| formula | space group | case | method | result | experimental value |
|---|---|---|---|---|---|
| cubic Cu₄IrNb | No. 216 | neutral Cu antisite on the Ir site, 24-atom cell, chemical potentials of the pure elements | PBEsol | E_form 1.41 eV | - |
| orthorhombic RbSb | No. 19 | - | HSEsol | formation energy -0.49 eV/atom | formation enthalpy = -100 kJ/mol (298.15 K, National Bureau of Standards selected value) |
| tetragonal AlTi₅Sb₂ | No. 140 | - | r2SCAN | Ti-3d N(EF) per eV per Ti atom 0.98; Al-3p N(EF) per eV per Al atom 0.11; Sb-5s N(EF) per eV per Sb atom 0.005; Sb-5p N(EF) per eV per Sb atom 0.053 | - |
| VMnAs2 | P-3m1 | - | r2SCAN | elastic modulus c11 139 GPa; elastic modulus c12 65.2 GPa; elastic modulus c13 58.7 GPa; elastic modulus c33 166 GPa; elastic modulus c44 93.8 GPa; elastic modulus c14 -2.9 GPa | - |